Calculated properties

Within r2SCAN, tetragonal Al2S3 is found to have a compression modulus of 79 GPa.
Within r2SCAN+rVV10, YAt2Br [#12] is found to have a me* (9° from [100]) of 0.86 m0, an electron m* (∥ b) of 1.1 m0 and an electron m* at 9° relative to the a–b plane normal of 1.9 m0.
In experiments on PdTe (P63/mmc), the volume is 21.17 Å³/atom (diffraction). Within r2SCAN+rVV10, PdTe [#14] is found to have a V/N of 22 Å³/atom.
Within HSE06, Al7As5Sb2 [#160] (at 1.5 GPa) (remark: without LO-TO splitting) is found to have a highest optical phonon frequency at Γ of 397 cm-1.
PuCoGa [#189] was studied in r2SCAN, where its ρλ product along the least favorable axis equals 27.1 ×10⁻¹⁶ Ω m² and its degree of transport spin polarisation equals -58 %.
Mo2Fe3Co [#194] was studied in r2SCAN, where its unscreened Drude ħω_p equals 2.91 eV, its lowest of the three principal unscreened plasma energies equals 2.77 eV, its position of the lowest plasmon resonance equals 9.65 eV, its solar-weighted absorptance of an optically thick sample equals 38 %, its luminous transmittance of a 10 nm thick film equals 12 % and its width of the hyperbolic frequency range equals 0.00 eV.
A (010) slab of ScTeSe [#63] (d_slab = 14.5 Å) was studied in PBEsol, where its D(E) averaged from about 0.2 eV below to about 0.2 eV above EF equals 0.695 states/eV per atom.
Within r2SCAN, Ca2CoZnC [#123] is found to have a principal component of the electric field gradient at the calcium site of -5.94 ×10²¹ V/m², a Ca quadrupolar asymmetry parameter ηQ of 0.00, a Ca NQCC (absolute value) of 5.86 MHz, a Ca NQR frequency ν_NQR (highest line) of 1.26 MHz, a principal component of the electric field gradient at the cobalt site of -9.75 ×10²¹ V/m² and a Co quadrupolar asymmetry parameter ηQ of 0.02.
Interstitial F next to interstitial F in wurtzite GaN [P63mc] was studied in r2SCAN (remark: the host may rearrange around F_i–F_i(+2); a lower state of F_i–F_i(+2) may be missing; the host may rearrange around F_i–F_i(+1)), where its charge-state transition level (+/2+) referenced to the VBM equals -0.04 eV.
CdPd3O4 [#223] was studied in r2SCAN + SOC (remark: The undoped crystal's own electrons and holes change the coefficient by 10 μV/K or more up to 10²⁰ per cm³ at 300 K, up to 10²¹ at 600 K and up to 10²¹ at 900 K, and the second set's often at heavier doping and lower temperature too. Those values, of which some even have their sign reversed, hang on the overlap, and on giving electrons and holes the same relaxation time. r2SCAN can close a real gap), where its undoped conductivity σ divided by scattering time τ at 300 K equals 14 ×10¹⁸ per Ω m s, its undoped conductivity σ divided by scattering time τ at 600 K equals 25 ×10¹⁸ per Ω m s and its undoped conductivity σ divided by scattering time τ at 900 K equals 35 ×10¹⁸ per Ω m s.
Sr3Au8Sn3 [#58] was studied in r2SCAN, where its reflectance at 450 nm equals 54 %, its reflectance at 550 nm equals 60 %, its reflectance at 633 nm equals 61 % and its reflectance at 650 nm equals 62 %.
The phosphorus–vacancy complex (PSi–VHf) in hafnon (HfSiO4) was studied in HSE06 (remark: the host may rearrange around P_Si–v_Hf(+2); the host may rearrange around P_Si–v_Hf(+1); P_Si–v_Hf can rearrange into a lower defect), where its charge-state transition level (+/2+) referenced to the VBM equals 0.75 eV and its charge-state transition level (+/2+) under the CBM equals 6.50 eV.
Within OFR2, CaAgBr4 [#140] is found to have a D(E) averaged from about 0.4 eV below to about 0.4 eV above EF of 0.365 states/eV per atom.
Within r2SCAN+rVV10 with HSE06 band edges, an iodine-site vacancy (VI) in Rb2SeI2Cl4 [#87] is found to have a no. of unpaired electrons for defect charge +1 of 0.00, a no. of unpaired electrons for defect charge 0 of 1 and a no. of unpaired electrons for defect charge -1 of 0.00.
A (110) slab of Ca3AgIn2 [#123] (d_slab = 13.1 Å) was studied in PET-OMAD-S (machine-learned potential), where its surface energy per unit area equals 0.6 J/m².
Experiment gives InSb (cubic, F-43m) a density of 5.775 g/cm³ (300 K). Within PBEsol, InSb [#87] is found to have a mass density of 7.236 g/cm³, an average nearest-neighbor distance of 3.026 angstrom, a lattice parameter a of 11.78 angstrom, a unit-cell edge length c of 3.132 angstrom and a ⟨d⟩ from the Sb site to its 8 NNs of 3.266 angstrom.
BaCa2Pt [#63] was studied in r2SCAN, where its real part ε1 of the complex permittivity for 633 nm light equals -6.0 and its optical dielectric constant (imaginary part, 633 nm) equals 9.6.
Within r2SCAN+U, Cs2KMnF6 [#139] is found to have a closest Mn–F contact distance of 1.87 angstrom, a closest K–F contact distance of 2.56 angstrom and a closest Cs–F contact distance of 3.15 angstrom.
BaBiO2F [#11] was studied in r2SCAN, where its band center of the strongest IR absorption equals 222 cm-1, its infrared intensity IIR of the strongest IR-active phonon equals 1242 km/mol, its total infrared intensity equals 2816 km/mol and its highest longitudinal-optic (LO) polar mode frequency equals 635 cm-1.
Within r2SCAN, Na9O2Br3 [#164] is found to have a convex hull distance ΔE_hull of 76 meV atom⁻¹, a cohesive energy (E_coh) of 2.68 eV per atom and a mass density of 2.60 g/cm³.
Within PBEsol, TiNi4Zn2Ge [P4/mmm] (P4/mmm order with 67% unlike pairs) is found to have a V/N of 12 Å³/atom.
Gold in an interstitial position (Au_i) in PdSiSe3 [#12] was studied in a hydrogen-like model (on r2SCAN+rVV10's band mass) (remark: a hydrogen-like estimate), where its donor ionization energy equals 0.08 eV and its deepest defect level measured from the nearest band edge equals 0.08 eV.
AgC3O4N [#61] was studied in r2SCAN, where its mean Ag Bader volume equals 18.3 Å^3, its mean C Bader volume equals 7.3 Å^3, its mean O Bader volume equals 13.5 Å^3 and its mean N Bader volume equals 7.0 Å^3.
Cs2KPbF8 [#10] was studied in HSE06, where its largest absolute integrated magnetization in any F atomic sphere equals 0.48 Bohr magnetons.